Calculated properties

Calculations on Cu<sub>3</sub>Pd<sub>3</sub>Ni<sub>2</sub> [Immm] with r²SCAN+SOC yield a spin-only saturation magnetization μ₀M_s of 0.24 T.
Calculations on Rh<sub>2</sub>Cs<sub>3</sub>O<sub>4</sub> [Cmcm] with r²SCAN+SOC yield a spin-only saturation magnetization μ₀M_s of 0.18 T.
With r²SCAN+SOC, we obtain for PtCo<sub>3</sub> [Pmmm] a spin-only saturation magnetization μ₀M_s of 1.48 T. In experiments on PtCo3 (phase not stated), the saturation magnetisation is 1.382 T (chemically ordered).
With r²SCAN+SOC, we obtain for Co<sub>3</sub>B [Pnma] a spin-only saturation magnetization μ₀M_s of 1.33 T. Measurements on it find a net moment of 0.825 μB/atom (at a low temperature, on a bulk sample).
Calculations on PtPd<sub>2</sub>Ir [P4mm] with r²SCAN+SOC yield a spin-only saturation magnetization μ₀M_s of 0.25 T.
With r²SCAN+SOC, we obtain for MnNb<sub>2</sub>Si<sub>3</sub> [P6<sub>3</sub>/mmc] a spin-only saturation magnetization μ₀M_s of 0.16 T.
With r²SCAN+SOC, we obtain for MnCoRh4Ga2 [P4/mmm] a spin-only saturation magnetization μ₀M_s of 0.83 T.
Calculations on GaNi<sub>6</sub>Fe<sub>2</sub> [C2/m] with r²SCAN+SOC yield a spin-only saturation magnetization μ₀M_s of 1.11 T.
With r²SCAN+SOC, we obtain for Ni<sub>3</sub>Ca [R-3m] a spin-only saturation magnetization μ₀M_s of 0.21 T.
Calculations on CuPt<sub>4</sub>Mn<sub>3</sub> [Pmmm] with r²SCAN+SOC yield a spin-only saturation magnetization μ₀M_s of 0.46 T.
Calculations on Ta2Ni3Ge [P63/mmc] with r²SCAN+SOC yield a spin-only saturation magnetization μ₀M_s of 0.44 T.